First-principles data

HSE06 hybrid DFT gives the (100) surface of Ba2ZnSe3 (space group Pnma) (ending in Ba over Se, half a plane of Ba, Se, Zn and Se, from the bulk band edges) a surface ionization energy of 3.33 eV.

r2SCAN meta-GGA predicts that Cs$_{2}$Te$_{2}$ (space group Pbam, orthorhombic) has a magnetic moment of 0.00 μB/atom.

r2SCAN meta-GGA predicts that ε-Ag$_{3}$Sn (space group Pmmn, orthorhombic) ((100) in-plane biaxial strain of +2%) has a mean in-plane stress, positive in tension of 1.962 GPa.

r2SCAN+rVV10 gives RbYbS$_{2}$ (space group R-3m, rhombohedral) an electrons per atom (filled shells, Rb 4p) of 6.0, a band centre from the Fermi level (filled shells, Rb 4p) of -10.45 eV, an electrons per atom (filled shells, Yb 5d) of 2.0, an electrons per atom (filled shells, Yb 4f) of 13.2, a band centre from the Fermi level (filled shells, Yb 4f) of -1.76 eV and an electrons per atom (filled shells, S 3p) of 4.8.

r2SCAN+rVV10 gives InAlP$_{2}$S$_{8}$ (space group P222, orthorhombic) an electron density of states mass of 7.7 m_e, an effective density of conduction states at 300 K of 5.3e+20 per cm³, a distance to the next conduction band of 0.14 eV, a hole mass of 1.7 m_e, a hole density of states mass of 1.5 m_e and an effective density of valence states at 300 K of 4.8e+19 per cm³.

r2SCAN+U predicts that monoclinic bismuth manganese trioxide (space group C2/c, monoclinic) (temperature: 300 K) has a cubic forces at classical thermal displacements percent of harmonic of 16, a four phonon percent of heat carrying phonons scattering of 15 and a tunnelling percent of conductivity of 22.

r2SCAN meta-GGA predicts that a substitutionally disordered alloy of GaAs$_{0.636}$P$_{0.364}$ (space group F-43m, cubic) has a formation energy of -0.47 eV/atom.

r2SCAN+rVV10 with HSE06 band edges predicts that a carbon substitutional on oxygen (CO) in ditin trioxide (space group R-3, rhombohedral) has a unpaired electrons (charge -1) of 1 and a unpaired electrons (charge -2) of 0.00.

r2SCAN with HSE06 band edges predicts that an antimony-on-bismuth antisite in Bi2CuSbO6 (space group P21/c, monoclinic) (in the growth regime where the defect forms most readily) has a formation energy with Fermi level in mid gap of 1.39 eV.

Measurements on PbSe (Fm-3m) find a band gap of 0.26 eV (295 K, optical absorption edge). revPBE gives rock-salt lead monoselenide (space group Fm-3m, cubic) a theoretical band gap of 0.57 eV.

HSE06 hybrid DFT predicts that KMn$_{2}$Br$_{7}$ (space group Cmmm, orthorhombic) (remark: not the ground state; doubtful) has a hole mass (harmonic mean over directions) of 0.805 m_e.

r2SCAN+rVV10 with HSE06 band edges gives a chlorine substitutional on sulfur (ClS) in perovskite barium zirconium trisulfide (growth environment most conducive to this defect, lattice site 4c (0.5, 0.25, 0.56)) a formation energy with Fermi level at valence band top (charge +1) of -1.39 eV and a formation energy with Fermi level at valence band top (charge 0) of 0.42 eV.